Calculated properties

DFT (r2SCAN) predicts that Al2Sr2O5 in Ima2 (remark: signs depend on the cell's orientation) has a piezoelectric stress coefficient (e15) of -1.10 C/m², a piezoelectric stress coefficient (e24) of -0.08 C/m², a piezoelectric stress coefficient (e31) of -0.50 C/m², a piezoelectric stress coefficient (e32) of -0.18 C/m² and a piezoelectric stress coefficient (e33) of 0.25 C/m².
DFT (r2SCAN) gives AlGaBAs3 in P3m1 (under biaxial strain of -3% in the (0001) plane) a volume of 18.9 Å³/atom.
vdW-DF-cx predicts that RuRbKO2Cl4 in I-4m2 (remark: doubtful: the cell and its end members may not have kept one structure) has an energy of mixing from Rb2RuO2Cl4 and K2RuO2Cl4 in the I4/mmm structure of 2.167 meV/atom.
r²SCAN+rVV10 predicts that Be2PbCs2Se4 in C2/m has a hole mass (along b) of 0.65 m_e, a hole mass (at 13° from a) of 0.96 m_e and a hole mass (at 13° from the normal to the ab plane) of 4.5 m_e.
BEEF-vdW gives Al2PtNiCo3Ti3 in Cm a density of states within about 0.2 eV of the Fermi level of 0.790 states/eV per atom, a spin polarisation near the Fermi level of 0.08 % and a largest spin moment on one atom of 0.970 μB.
r²SCAN+rVV10 predicts that Ba2Sb2O2Se3 in C2/m has a computed least direct gap slope with log volume of 0.45 eV and a hydrostatic bulk modulus of 38.8 GPa.
DFT (PBEsol) predicts that InPd in Pm-3m (uniaxial [111] strain of +1.5%) has a computed band gap of 0.00 eV. Experimentally, unstrained InPd (B2, Pm-3m) has a band gap of 0 eV (a metal, no gap).
r²SCAN+rVV10 predicts that C18H16N4O2S in P1 has a volume of 9.3 Å³/atom. In the lab, C18H16N4O2S (P1) shows a volume of 9.73 Å³/atom (150 K, diffraction).
r²SCAN+rVV10 predicts that CsTl2NbS4 in I-42m has a hole mass (in the ab plane) of 0.60 m_e and a hole mass (along c) of 2.0 m_e.
DFT (r2SCAN) gives FeP3 in Im-3 a states at the Fermi level per eV per atom of its element (Fe 3d) of 0.40 and a states at the Fermi level per eV per atom of its element (P 3p) of 0.071.
anisotropic Eliashberg theory in r²SCAN predicts that ordered Ga0.25Al0.75 in Pm-3m has a superconducting temperature by anisotropic Eliashberg theory in r2SCAN, with any correction for spin-orbit coupling of 2.0 K.
r²SCAN with HSE06 band edges predicts that Sb on Ge's site in Mg2SnGeN4 in Pmn21 (in equilibrium with the phases into which the crystal would decompose) has a formation energy with Fermi level at valence band top (charge +1) of -1.19 eV and a formation energy with Fermi level at valence band top (charge 0) of 1.51 eV.
DFT (r2SCAN) predicts that FeLu6Sb2 in P-62m has a field gradient Vzz (Fe) of 0.59 ×10²¹ V/m², a field gradient's asymmetry (Fe) of 0.00, a field gradient Vzz (Sb) of -2.05 ×10²¹ V/m², a field gradient's asymmetry (Sb) of 0.00, a quadrupole coupling size (Sb) of 26.9 MHz and a highest NQR line (Sb) of 8.07 MHz.
DFT (r2SCAN) gives AlIn2Ir2NiTi3 in Amm2 a plasma frequency of 1.35 eV, a rms Fermi velocity of 2.40 ×10⁵ m/s, a resistivity times mean free path of 67.2 ×10⁻¹⁶ Ω m², a lowest plasma frequency of 0.78 eV, a highest plasma frequency of 2.00 eV and a resistivity times mean free path along best axis of 33.0 ×10⁻¹⁶ Ω m².
DFT (r2SCAN) predicts that Cu2SiTe3 in Cmc21 has a volume of 26.0 Å³/atom.
DD-RSH-CAM gives H_i in trirutile-type magnesium bismuthate a transition level above valence band (+1/0) of 1.82 eV and a transition level below conduction band (+1/0) of 0.01 eV.
DFT (r2SCAN) predicts that La8Ru2Zn in C2/m has a magnetisation of 0.051 T and a spin polarisation at Fermi level of -14 %.
DFT (PBEsol) gives Mo8Nb in I4/mmm a volume of 15.5 Å³/atom.
MACE-MPA-0 (machine-learned potential) gives Al4MgY in F-43m a lowest optical phonon at the zone centre (negative if imaginary) of 138.3 cm⁻¹.
DFT (r2SCAN) gives Sn4NiLa2 in Amm2 an elastic constant (C11) of 132 GPa, an elastic constant (C12) of 37.2 GPa, an elastic constant (C13) of 46.3 GPa, an elastic constant (C22) of 114 GPa, an elastic constant (C23) of 49.5 GPa and an elastic constant (C33) of 83.0 GPa.
HSE06 + spin-orbit coupling gives In0.375Ga0.625As0.875Sb0.125/In0.125Al0.625Ga0.25As0.5Sb0.5 on InP(001) an electron barrier from the first layer into the second of 0.975 eV, a hole barrier from the first layer into the second of 0.0472 eV, a computed first layer's gap of 0.502 eV and a computed second layer's gap of 1.52 eV.
r²SCAN+rVV10 predicts that Tl(0001) in contact with Si2N2O(110) (sinoite type) (remark: this method failed its lab check) has a work of separation of 0.87 J/m², a work of adhesion (at most twice the metal's surface energy) of 0.87 J/m² and a contact angle of 30 degrees.
DFT (PBEsol) gives Ga2CuAu4Y in P4/mmm a lowest optical phonon at the zone centre (negative if imaginary) of -35.23 cm⁻¹.
r²SCAN + spin-orbit coupling gives CaSc2Te4 in P2/m (remark: The undoped crystal's own electrons and holes change the coefficient by 10 μV/K or more up to 10¹⁸ per cm³ at 300 K, up to 10¹⁹ at 600 K and up to 10²⁰ at 900 K, and the second set's often at heavier doping and lower temperature too. Those values hang on the gap, and on giving electrons and holes the same relaxation time. r2SCAN usually makes a gap too narrow. HSE06 gives these bands a gap of 0.54 eV) a undoped carriers of each sign (300 K) of 1.9e+17 per cm³, a undoped carriers of each sign (600 K) of 4e+18 per cm³ and a undoped carriers of each sign (900 K) of 1.6e+19 per cm³.
revPBE predicts that alpha-arsenic telluride (remark: it relaxed far from the starting structure; from a calculation that gave no moduli) has an elastic constant C11 of 0.2 GPa, an elastic constant C12 of 0.2 GPa, an elastic constant C13 of 0.2 GPa, an elastic constant C33 of 13.8 GPa, an elastic constant C44 of 14.3 GPa and an elastic constant C66 of 0.1 GPa.
r²SCAN with HSE06 band edges gives Li_i in CuNa2H3 in Cmce (μi fixed by the host's decomposition phases) (remark: further charges may be stable) a formation energy with Fermi level at valence band top (charge +1) of -0.57 eV.
r²SCAN+rVV10 predicts that TaSeS in R3m has a reflectance (450 nm) of 31 %, a reflectance (550 nm) of 28 %, a reflectance (633 nm) of 28 % and a reflectance (650 nm) of 28 %.
r²SCAN+rVV10 gives amorphous Nb50Ti50 oxide (remark: a learned potential made the glass; this method failed its lab check; its conductivities tend to be low) a Allen-Feldman thermal conductivity (600 K) of 1.14 W/(m K).
MACE-MPA-0 (machine-learned potential) gives ScGd3O in Pm-3m (under biaxial strain of +1.2% in the (001) plane) (remark: not the ground state) a lowest optical phonon at the zone centre (negative if imaginary) of 83.50 cm⁻¹.
r²SCAN+rVV10 predicts that Cr(110) on CdF2(110) (fluorite structure) (remark: this method failed a lab check: a work of adhesion's change between two substrates) has a work of separation of 2.20 J/m², a work of adhesion (at most twice the metal's surface energy) of 2.20 J/m² and a contact angle of 107 degrees.
r²SCAN+rVV10 predicts that amorphous Al40Sn30In20Ga10 oxide (remark: a learned potential made the glass) has an electronic dielectric constant of 3.66 and a static dielectric constant of 12.4.
DFT (r2SCAN) gives Cu3MnSr2Ge4 in P-4m2 a log moment slope with log volume of 0.59 and a hydrostatic bulk modulus of 75.0 GPa.